DFT results

Crystal  Space group  Case  Method  Remark  Result  experiment
YPuI4  P2/m  -  HSE06 hybrid DFT  -  calculated Eg 0.00 eV  -
Rh₀.₂₅Hf₀.₇₅Sn  #198  randomly substituted solid solution  r2SCAN meta-GGA  -  mean separation between nearest-neighbor rhodium atoms 3.52 Å; mean nearest-neighbour Rh–Hf distance 3.40 Å; mean nearest-neighbour Rh–Sn distance 2.90 Å; mean separation between nearest-neighbor hafnium atoms 3.40 Å; mean nearest-neighbour Hf–Sn distance 3.01 Å  -
MoNiP  #189  -  r2SCAN meta-GGA  -  cell volume per atom 12.1 Å³/atom  volume 12.24 Å³/atom (diffraction)
Y₂CI₂  #166  point defect Vac_C⁰, 35-atom cell  r2SCAN meta-GGA  doubtful  net spin magnetization integrated over the cell 0.253 Bohr magnetons; maximum atom-resolved spin moment 0.010 Bohr magnetons  -
SiP  P-3m1  +1% biaxial strain in the (0001) plane  r2SCAN+D3(BJ)  -  frequency of the lowest Γ-point optical mode (negative values denote imaginary frequencies) 115.4 cm⁻¹; lattice thermal conductivity at room temperature, averaged over x, y and z 75.24 W/m·K; κL (⊥ c, 300 K) 110.2 W/m·K; c-axis lattice thermal conductivity at room temperature 5.264 W/m·K; average lattice thermal conductivity of the isotopically pure crystal at room temperature 77.05 W/m·K  -
Hf₂CTe  #160  -  r2SCAN meta-GGA  -  EFG Vzz (C) -0.18 ×10²¹ V/m²; asymmetry parameter of the electric field gradient at C 0.00; EFG Vzz (Te) 13.0 ×10²¹ V/m²; asymmetry parameter of the electric field gradient at Te 0.00  -
Immm V3B4(001) on I-4 ZnAl2Se4(100)  -  -  r2SCAN+rVV10  -  shortest nearest-neighbor distance across the interface 2.26 Å; interface dipole -1.75 eV  -
TiV₅(101̄) slab  #2  -  DFT (PBEsol)  -  workfunction 3.95 eV  -
CrSnSe₂  #166  -  r2SCAN meta-GGA  -  maximum spin moment within an atomic sphere 2.78 Bohr magnetons  -
ordered W₀.₅Mo₀.₅Se₂  #35  point defect Vac_Mo, in the growth that favours it most  r2SCAN+rVV10 with HSE06 band edges  further charges may be stable  defect formation energy at the valence band maximum (q = +2) 3.42 eV; defect formation energy at the valence band maximum (q = 0) 3.36 eV; defect formation energy at the valence band maximum (q = -1) 3.86 eV; defect formation energy at the valence band maximum (q = -2) 4.80 eV; defect formation energy at the valence band maximum (q = -3) 6.17 eV  -
AuAgCl₅  #12  -  SevenNet-0 (machine-learned potential)  doubtful: it relaxed to a cell whose proportions differ from the given one's by over 8%  K0 11 GPa  -
C14 SrMg2  P63/mmc  -  r2SCAN meta-GGA  -  ρa(300 K) 22 μΩ cm; ρ (I ∥ c) at room temperature 25 μΩ cm  -